Formula  Symmetry  Method  Result  experiment
Pb2Zn3STe4  R3m  MS2  harmonic mean of the directional hole effective masses 0.323 m_0  -
NiSi2  I4/mcm  PBEsol  phonon-induced electrical resistivity parallel to the basal plane at 300 K 12.28 μΩ·cm; c-axis resistivity due to electron-phonon scattering at 300 K 18.19 μΩ·cm; λ 0.315; electron mean free path λ (300 K) 10.32 nm  NiSi2 (Fm-3m): resistivity 50 μΩ cm (295 K), resistivity 50 μΩ cm